First-principles data

r²SCAN+rVV10 run on K8SrPb3Cl16 (C2/m, No. 12) finished: magnetic moment = 0.00 μ_B/atom
r²SCAN0 run on Tl2Te3 (Cc, No. 9), on the r2SCAN+rVV10 structure finished: calculated smallest direct band-gap energy E_g,dir = 1.89 eV; vs lab value: Tl2Te3 (C2/c): band gap = 0.7 eV (single crystal, conductivity and Hall effect)
DFT (r2SCAN) run on Sc4GaN2S (P-6m2) finished: worst-axis resistivity scaling figure of merit ρ_0 × λ = 174 ×10⁻¹⁶ Ω m²
DFT (r2SCAN) run on PtTi3Se6 (R-3, No. 148) finished: CIE L* = 68, a* = 6, yellowness (b*) = -2, colour coordinate C* (CIELAB) = 6
r²SCAN+rVV10 run on LuSeAt (Pmmn, No. 59) finished: a-axis hole effective mass = 0.22 m₀, b-axis hole effective mass = 0.90 m₀, hole eff. mass (c direction) = 0.98 m₀
DFT (r2SCAN) run on LaTaN2 (R-3m, No. 166) finished: ω_p = 5.37 eV, √⟨v_F²⟩ = 6.49 ×10⁵ m/s, product of resistivity and mean free path = 12.3 ×10⁻¹⁶ Ω m², minimum plasma frequency = 4.69 eV, maximum plasma frequency = 6.52 eV, ρλ product along the best axis = 9.06 ×10⁻¹⁶ Ω m²
HSE06 + SOC run on ordered Sn0.5Ge0.5PO4 (C2/m, No. 12), conduction electrons finished: maximum PF/τ at 300 K with a Seebeck coefficient of at least 100 μV/K in magnitude = 18 ×10¹⁰ W/(m K² s)
r²SCAN+rVV10 run on Rb2PtI2Cl4 (I4/mmm) finished: calculated lowest direct energy gap with spin–orbit effects = 0.87 eV
r²SCAN+rVV10 run on C7H17NO2Si (P21, No. 4) finished: average QTAIM atomic volume of N = 12.3 Å^3, average QTAIM atomic volume of H = 6.2 Å^3, average QTAIM atomic volume of Si = 4.6 Å^3, average QTAIM atomic volume of C = 10.6 Å^3, average QTAIM atomic volume of O = 16.4 Å^3
HSE06 + SOC run on Cs2SnAs2 (Ibam, No. 72) finished: intrinsic Seebeck coefficient at 900 K = -452 μV K⁻¹
DFT (r2SCAN) run on EuZn13 (Fm-3c, No. 226) finished: magnetic moment = 0.51 μ_B/atom
r²SCAN+rVV10 run on C16H12Br2N4Zn (P-1, No. 2) finished: calculated smallest direct band-gap energy E_g,dir = 3.12 eV
r²SCAN+rVV10 run on LaMg2(111) (Fd-3m)/HfSi2(010) (Cmcm), coincidence cell 2 finished: work of separation per unit area = 2.86 J m⁻², shortest distance across the interface = 2.68 Å, work function of LaMg2 minus that of HfSi2 = -2.30 eV
DFT (r2SCAN) run on K2B12H12 (Fm-3, No. 202), at 300 K finished: C_V per unit volume = 1.40 MJ/(m³ K), heat-capacity-weighted mean anharmonic linewidth relative to frequency (%) = 2.5
PBEsol+DMFT run on ordered Ta0.5Nb0.5Cr2 (I-4m2, No. 119) finished: largest paramagnetic-state d-shell local moment at long times = 0.216 μB, largest instantaneous d-shell magnetic moment = 1.983 μB, quasiparticle mass enhancement factor m*/m_b = 1.238
TM run on BaSrCa2P2O (I4mm), -0.5% uniaxial strain along [001] finished: energy relative to the unstrained structure = 0.225 meV atom⁻¹, uniaxial tensile stress (negative in compression) = -0.469 GPa
r²SCAN with HSE06 band edges run on RbBaScSi3O9 (P21/c), Zr on Sc's site, in the growth that favours it most (remark: further charges may be stable) finished: defect formation energy E^f for a mid-gap Fermi level = -0.87 eV
revPBE+D3 run on Ti2AlN (P63/mmc, No. 194) finished: formation energy = -1.22 eV atom⁻¹
r²SCAN+U run on ZrMoO4 (I41/amd, No. 141) finished: principal EFG component V_zz at the Zr site = 1.42 ×10²¹ V/m², quadrupole asymmetry parameter for zirconium = 0.00, magnitude of C_Q(Zr) = 6.04 MHz, position of the highest-frequency peak in the zirconium NQR spectrum = 1.81 MHz, principal EFG component V_zz at the Mo site = -1.70 ×10²¹ V/m², quadrupole asymmetry parameter for molybdenum = 0.00
DFT (r2SCAN) run on Ca2LuPd7P3 (I-4m2, No. 119) (remark: without LO-TO splitting) finished: highest phonon wavenumber at q = 0 (without LO–TO splitting) = 367 cm-1
PET-MAD-S 1.6+D3(BJ) (machine-learned potential) run on YInSe3 (R3m, No. 160) finished: Hill-averaged shear modulus G_H = 18.70 GPa, isotropic Young's modulus in the Voigt–Reuss–Hill (VRH) scheme = 47.58 GPa, C11 = 81.10 GPa, C12 = 24.72 GPa, C13 = 16.69 GPa, C33 = 47.74 GPa
r²SCAN+U run on NaCaUBr6 (P-31c, No. 163) finished: mean Bader effective charge Q_B of Na = 0.90 e, mean Bader effective charge Q_B of Ca = 1.57 e, mean Bader effective charge Q_B of U = 2.03 e, mean Bader effective charge Q_B of Br = -0.75 e
DFT (r2SCAN) run on Zr18Nb5Mo3Co2 (P-6m2, No. 187) finished: crystallographic density D_x = 7.21 g/cm³, signed distance to the hull of all other phases (positive above) = 15 meV atom⁻¹, atomisation energy per atom = 5.81 eV atom⁻¹, electronic DOS g(E_F) = 1.04 per eV per atom
r²SCAN with HSE06 band edges run on CuScHfS4 (Imma), Cu on Sc's site (remark: further charges may be stable) finished: charge-state transition level (−1/−2) referenced to the VBM = 0.86 eV, charge-state transition level (−1/−2) under the CBM = 0.04 eV
r²SCAN+rVV10 with HSE06 band edges run on TaSi2(10-11) (P6422) contact to InGaSb2(100) (P-4m2) [zincblende (110)] (remark: this method failed a lab check: a barrier's change between two metals on one substrate) finished: Schottky barrier height for electrons = -0.16 eV, Schottky barrier height for holes = 0.28 eV
r²SCAN+U+rVV10 run on CsTlWBr6 (P-31c) finished: magnetic moment = 0.22 μ_B/atom
r²SCAN+rVV10 run on AcAgSeS (R-3m, No. 166) finished: conduction-band density-of-states effective mass = 0.34 m₀, effective density of states at the conduction band edge at 300 K = 5e+18 cm⁻³, energy separation to the next conduction band = 0.53 eV, hole effective mass m_p* = 1.6 m₀, m*_DOS,h = 4.3 m₀, valence-band effective DOS at 300 K = 2.3e+20 cm⁻³
r²SCAN with HSE06 band edges run on Y2SiO5 (P21/c), Fe on Y's site, site 4e at 0.03 0.13 0.23 finished: number of unpaired electrons in the -3 charge state = 2
r²SCAN+rVV10 run on Ta3AlC2(0001) (P63/mmc)/La4Ti3O12(0001) (R-3) finished: shortest distance across the interface = 1.81 Å, interface dipole Δ = 2.34 eV
DFT (PBEsol) run on Ba3SSe2 (P-3m1, No. 164), on the lattice of Pb3SSe2 finished: calculated E_g (direct) = 1.341 eV
DFT (r2SCAN) run on ordered ZnSn0.5Ge0.5N2(110) (Pmn21, No. 31), top layer GeN, then ZnN finished: surface relaxation Δz of the outer Ge atoms (relative to the slab center, outward positive) = -0.31 Å, surface relaxation Δz of the outer N atoms (relative to the slab center, outward positive) = 0.00 Å
AM05 run on HfCoNiGa (Imm2) finished: electronic density of states near the Fermi level (within about 0.4 eV) = 0.794 states/eV per atom